Computed values

CdS (110) (F-43m)/KMgF<sub>3</sub> (100) (Pm-3m) stack; r2SCAN+rVV10; work of interfacial separation 0.43 J/m²; d<sub>min</sub> (film–substrate) 2.41 Å; interface dipole potential 0.69 eV
Ta<sub>2</sub>AlB<sub>6</sub> in P6/mmm, No. 191; r2SCAN meta-GGA; V/N 8.9 Å3/atom
GaAl<sub>3</sub>BAs<sub>5</sub> in R3m, No. 160, -1.5% biaxial strain in the (0001) plane; HSE06 hybrid DFT; frequency of the lowest Γ-point optical mode (negative values denote imaginary frequencies) 51.54 1/cm
hexagonal La2O3 in P-3m1, Cr on La's site, in the growth that favours it most; r2SCAN with HSE06 band edges; formation energy (charge +3, Fermi level at VBM) -3.58 eV; formation energy (charge +2, Fermi level at VBM) -2.17 eV; formation energy (charge 0, Fermi level at VBM) 2.62 eV; formation energy (charge -2, Fermi level at VBM) 10.47 eV; formation energy (charge -3, Fermi level at VBM) 15.23 eV
Hf<sub>2</sub>Fe<sub>2</sub>Al in Immm, No. 71; r2SCAN meta-GGA; V/N 16.2 Å3/atom
Ni (111) in contact with SrHfO<sub>3</sub> (001) (orthorhombic perovskite structure); r2SCAN+rVV10 (remark: this method failed a lab check: a work of adhesion's change between two substrates); work of separation (WoS) 1.55 J/m²; W<sub>adh</sub> (upper limit 2 × metal surface energy) 1.55 J/m²; contact angle θ 112 degrees
MgIn<sub>2</sub>F<sub>4</sub> in C2/c, No. 15, (100) surface, In-terminated, with F beneath, from the bulk band edges; HSE06 hybrid DFT; conduction band minimum below the vacuum level 2.18 eV
RbCdSb in P6<sub>3</sub>/mmc, No. 194; r2SCAN+rVV10; V/N 36.3 Å3/atom
Y<sub>3</sub>PdGa<sub>3</sub>Si<sub>2</sub> in P-62m, No. 189; r2SCAN meta-GGA; Ga–Si nearest-neighbor distance 2.67 Å; Pd–Ga nearest-neighbor distance 2.69 Å; Y–Pd nearest-neighbor distance 2.86 Å
Sn<sub>8</sub>TeSe<sub>7</sub> in Cm, No. 8; r2SCAN+rVV10; ρ 6.033 g/cm3; mean nearest-neighbour (NN) spacing 2.768 Å; cell length a 9.205 Å; lattice constant b 8.343 Å; c 11.69 Å; conventional unit-cell parameter β 90.00 degrees
W<sub>3</sub>Cr<sub>2</sub>N<sub>5</sub> in P-6m2, No. 187; rMS-RPBEl; electronic DOS in a window of about ±0.4 eV centered on the Fermi energy 0.707 states/eV per atom
I41/amd In2S3(001) on Pnma BaCO3(101); r2SCAN+rVV10; work of interfacial separation 0.442 J/m²; d<sub>min</sub> (film–substrate) 2.19 Å; interface dipole potential 1.24 eV
Ca4AlSi3 in Pmm2; r2SCAN meta-GGA; partial DOS of Ca 3d states at E<sub>F</sub> per eV and Ca atom 0.22; partial DOS of Al 3p states at E<sub>F</sub> per eV and Al atom 0.33; partial DOS of Si 3p states at E<sub>F</sub> per eV and Si atom 0.13
NbIrCuAl in F-43m, No. 216; DFT-LDA; frequency of the lowest Γ-point optical mode (negative values denote imaginary frequencies) 95.53 1/cm
RbKPdBr<sub>4</sub> in Pmmm, No. 47, +2.25% shear strain between [001] and [100]; MVS; calculated direct gap E<sub>g</sub>,dir 1.406 eV
SrPd<sub>2</sub>GaAl in I-4m2, No. 119; OFR2; V/N 19.8 Å3/atom
ZnGa2GeN4 in I-42m; HSE06 hybrid DFT; calculated minimum direct band gap 2.99 eV; calculated E<sub>g</sub> (with SOC) 2.99 eV; vs experiment: ZnGa2GeN4 (alloy, P63mc): band gap = 3.02 eV
Y<sub>3</sub>Ag<sub>2</sub>Al<sub>7</sub> in R-3m, No. 166, (Ag_Al + Al_Ag) defect complex, charge: 0; r2SCAN meta-GGA; energy cost of swapping two nearby atoms 0.65 eV
Y<sub>2</sub>MgGa<sub>3</sub> in Fmmm, No. 69; r2SCAN meta-GGA; absorptive part of the interband relative permittivity at 0.5 eV 52; absorptive part of the interband relative permittivity at 0.75 eV 34; absorptive part of the interband relative permittivity at 1 eV 26; absorptive part of the interband relative permittivity at 1.25 eV 23; absorptive part of the interband relative permittivity at 1.5 eV 17; absorptive part of the interband relative permittivity at 2 eV 22
P2N6H10S in P21/c; r2SCAN+rVV10; energy above the convex hull 0.0 meV atom⁻¹; cohesive energy E<sub>c</sub> 3.73 eV per atom; ρ 1.77 g/cm3
Ruddlesden–Popper Gd<sub>2</sub>Ti<sub>2</sub>O<sub>5</sub>S<sub>2</sub>; r2SCAN meta-GGA; m<sub>n</sub>* parallel to the (001) plane 0.62 m₀
PtAg3 in Pm-3m; r2SCAN meta-GGA; 1D u<sub>rms</sub>(Pt) at 298 K 0.085 Å; 1D u<sub>rms</sub>(Ag) at 298 K 0.087 Å
NiRh<sub>2</sub>Ir in P4mm, No. 99; r2SCAN meta-GGA; absorptive part of the interband relative permittivity at 0.5 eV 211; absorptive part of the interband relative permittivity at 0.75 eV 120; absorptive part of the interband relative permittivity at 1 eV 75; absorptive part of the interband relative permittivity at 1.25 eV 54; absorptive part of the interband relative permittivity at 1.5 eV 44; absorptive part of the interband relative permittivity at 2 eV 30
bulk 2H-WSe<sub>2</sub> in P6<sub>3</sub>/mmc, No. 194, vanadium hopping between interstitial positions, q = +2, unpaired electrons: 3; r2SCAN meta-GGA (remark: r2SCAN's barrier changed by -0.15 eV from the smaller supercell to the larger, so it may not be converged in the cell's size; In r2SCAN, at the lowest form or the saddle, the supercell's whole layers have slid past each other by 0.3 Å, which one atom in a real crystal can't cause, so the real barrier may differ); barrier to migration along the (0 0 1) plane 1.30 eV